Simulation summary

1. half-Heusler HfPtGe, uniaxial strain ∥ [001]: +1.6%: DFT (PBEsol) volume 19.1 Å³/atom
2. calcium nitride hydride (Ca2NH) (space group No. 166): PET-OMAD-S (machine-learned potential) volume 15.6 Å³/atom [experiment: Ca2NH (Fd-3m): volume 16.28 Å³/atom (293 K, diffraction)]
3. K2CuPdCl6 (space group P21/m): r2SCAN+rVV10 volume 29.7 Å³/atom
4. Ra2ZnSi2O7 (space group P-421m): DFT (r2SCAN) volume 16.0 Å³/atom